DFT results

Calculations on Sr₈RuIr₃O₁₆ (I4̄) with r2SCAN meta-GGA yield a volume of 14 Å³ per atom.

As measured, unstrained AlN (P63mc) has a volume of 10.43 Å³/atom (diffraction). Calculations on B1 AlN (-1.2% equibiaxial strain in (001)) with r2SCAN+D3(BJ)-ATM yield a volume of 8 Å³ per atom.

When TiO(SO4) (Pnma) is measured, the volume is 12.95 Å³/atom (298 K, diffraction). With r2SCAN meta-GGA, we obtain for TiO(SO₄) (C2/c) a volume of 12 Å³ per atom.

With MACE-MPA-0 (machine-learned potential), we obtain for Lu₂ZnPtO₆ (C2/m) a volume of 12 Å³ per atom.

Calculations on Co3MnO4 (Pmn21) with r2SCAN+U yield a volume of 12 Å³ per atom.

Calculations on Cd₄Zn₃Te₇ (R3m) with DFT (PBEsol) yield a volume of 31 Å³ per atom.

When unstrained Ti3NiS6 (R-3) is measured, the volume is 16.95 Å³/atom (diffraction). With r2SCAN meta-GGA, we obtain for Ti₃NiS₆ (R3̄) (uniaxial strain ε = -1.5% along [11̄00]) a volume of 17 Å³ per atom.

Calculations on ordered MnGa₀.₂₅Al₀.₇₅ (Pmmm) (antiferromagnetic order between adjacent (100) planes) with DFT (PBEsol) yield a volume of 13 Å³ per atom.

Calculations on ordered Al₀.₅In₀.₅Te (P4/mmm) with r2SCAN meta-GGA yield a volume of 28 Å³ per atom.

With r2SCAN+rVV10, we obtain for C₁₀H₁₂F₆NO₂P (P1̄) a volume of 9 Å³ per atom.

Calculations on WCu (P4/nmm) with r2SCAN meta-GGA yield a volume of 14 Å³ per atom.

Calculations on La₆SiP₂S₃ (C2/m) with r2SCAN+rVV10 yield a volume of 27 Å³ per atom.

With r2SCANh, we obtain for ZnBeTe2 (P-4m2) a volume of 25 Å³ per atom.

With HSE06 hybrid DFT, we obtain for ZnGa2GeO6 (R3) a volume of 10 Å³ per atom.

With PET-OMAD-S (machine-learned potential), we obtain for ZnTl₂CdF₆ (P4/mmm) (3 GPa) a volume of 15 Å³ per atom.

Calculations on La2Ga3Ge (Pmm2) with HSE06 hybrid DFT yield a volume of 23 Å³ per atom.

Calculations on ordered NaBr₀.₅I₀.₅ (R3̄m) with PET-OMAD-S (machine-learned potential) yield a volume of 29 Å³ per atom.

With r2SCAN+U, we obtain for V₉O₂₂ (P2₁/m) a volume of 12 Å³ per atom.

With r2SCAN+rVV10, we obtain for Cs₃AuBrF (P2₁/m) a volume of 45 Å³ per atom.

Calculations on V₃B₃C (Cmcm) with r2SCAN meta-GGA yield a volume of 8 Å³ per atom.

With PET-MAD-S 1.6 (machine-learned potential), we obtain for CdZn₃S₃Te (P3m1) (uniaxial strain ε = -1.5% along [11̄00]) a volume of 23 Å³ per atom.

Calculations on PbSn₂Se₃ (Immm) (+1.5% equibiaxial strain in (001)) with DFT (PBEsol) yield a volume of 27 Å³ per atom.

With CHGNet 0.3.0 (machine-learned potential), we obtain for antiperovskite Ni₃ZnC a volume of 11 Å³ per atom.

With r2SCAN meta-GGA, we obtain for La₂PtAu₃Zn₄ (P4̄m2) a volume of 20 Å³ per atom.

Calculations on LaSe₂F (Imma) with r2SCAN meta-GGA yield a volume of 23 Å³ per atom.

With r2SCAN meta-GGA, we obtain for BaTa3GaN (P4/nmm) a volume of 22 Å³ per atom.

With r2SCAN meta-GGA, we obtain for WInO₄ (Cmmm) (uniaxial strain ε = -1% along [010]) a volume of 12 Å³ per atom.

Calculations on Ti₅Mo₃C₂N₂ (C2) with DFT (PBEsol) yield a volume of 12 Å³ per atom.

With r2SCAN meta-GGA, we obtain for Zn3Ga2(SeO3)6 (P21/c) a volume of 13 Å³ per atom.

With r2SCAN+rVV10, we obtain for Pt₃AlO₈ (R3̄m) a volume of 11 Å³ per atom.

Calculations on TlGa₁₅S₁₆ (P3m1) with HSE06+D3 yield a volume of 21 Å³ per atom.

Calculations on Ba₂Cd₂Au₄ZnHg (C222) with HISS yield a volume of 26 Å³ per atom.